First-principles data

monoclinic TaNb₂Se₅ in P2₁/m by PET-OMat, harmonic, on a structure that the potential relaxed and DFT didn't => minimum optical mode frequency at Γ from a machine-learning force field (MLFF, imaginary modes negative) 37 1/cm, highest Γ-point phonon frequency without LO-TO splitting (machine-learning potential) 298 1/cm, lowest vibrational wavenumber among modes that double the unit cell (machine-learned force field, negative when imaginary) 23 1/cm, frequency of the most unstable phonon mode with a machine-learned interatomic potential (negative, or 0 if all modes are stable) 0 1/cm, maximum phonon frequency (machine-learning potential) 298 1/cm, average vibrational frequency calculated with a machine-learned force field 171 1/cm
trigonal CoZrRuO₆ in P-31c by PET-OMat, harmonic, on a structure that the potential relaxed and DFT didn't => minimum optical mode frequency at Γ from a machine-learning force field (MLFF, imaginary modes negative) 111 1/cm, highest Γ-point phonon frequency without LO-TO splitting (machine-learning potential) 712 1/cm, lowest vibrational wavenumber among modes that double the unit cell (machine-learned force field, negative when imaginary) 72 1/cm, frequency of the most unstable phonon mode with a machine-learned interatomic potential (negative, or 0 if all modes are stable) 0 1/cm, maximum phonon frequency (machine-learning potential) 716 1/cm, average vibrational frequency calculated with a machine-learned force field 366 1/cm
monoclinic Bi₂MoO₅ in Pc by PET-MAD, harmonic, on a structure that the potential relaxed and DFT didn't => minimum optical mode frequency at Γ from a machine-learning force field (MLFF, imaginary modes negative) -15 1/cm, highest Γ-point phonon frequency without LO-TO splitting (machine-learning potential) 940 1/cm, lowest vibrational wavenumber among modes that double the unit cell (machine-learned force field, negative when imaginary) -19 1/cm, frequency of the most unstable phonon mode with a machine-learned interatomic potential (negative, or 0 if all modes are stable) -19 1/cm, maximum phonon frequency (machine-learning potential) 947 1/cm
rhombohedral Co₂In₂Si₃ in R-3m by PET-MAD, harmonic, on a structure that the potential relaxed and DFT didn't => minimum optical mode frequency at Γ from a machine-learning force field (MLFF, imaginary modes negative) 8 1/cm, highest Γ-point phonon frequency without LO-TO splitting (machine-learning potential) 449 1/cm, lowest vibrational wavenumber among modes that double the unit cell (machine-learned force field, negative when imaginary) -27 1/cm, frequency of the most unstable phonon mode with a machine-learned interatomic potential (negative, or 0 if all modes are stable) -27 1/cm, maximum phonon frequency (machine-learning potential) 473 1/cm
LN-type ZnSnO₃ by a learned potential, harmonic, on a structure that the potential relaxed and DFT didn't => minimum optical mode frequency at Γ from a machine-learning force field (MLFF, imaginary modes negative) 122 1/cm, highest Γ-point phonon frequency without LO-TO splitting (machine-learning potential) 734 1/cm, lowest vibrational wavenumber among modes that double the unit cell (machine-learned force field, negative when imaginary) 92 1/cm, frequency of the most unstable phonon mode with a machine-learned interatomic potential (negative, or 0 if all modes are stable) 0 1/cm, maximum phonon frequency (machine-learning potential) 764 1/cm, average vibrational frequency calculated with a machine-learned force field 360 1/cm
monoclinic V₂O₅ in C2/m by a learned potential, harmonic, on a structure that the potential relaxed and DFT didn't => minimum optical mode frequency at Γ from a machine-learning force field (MLFF, imaginary modes negative) 18 1/cm, highest Γ-point phonon frequency without LO-TO splitting (machine-learning potential) 1083 1/cm, lowest vibrational wavenumber among modes that double the unit cell (machine-learned force field, negative when imaginary) 12 1/cm, frequency of the most unstable phonon mode with a machine-learned interatomic potential (negative, or 0 if all modes are stable) 0 1/cm, maximum phonon frequency (machine-learning potential) 1085 1/cm, average vibrational frequency calculated with a machine-learned force field 420 1/cm; vs lab value: V2O5 (layered V2O5 (PDF 41-1426), Pmmn): highest zone-centre phonon = 996 cm⁻¹ (powder, operando Raman spectroscopy)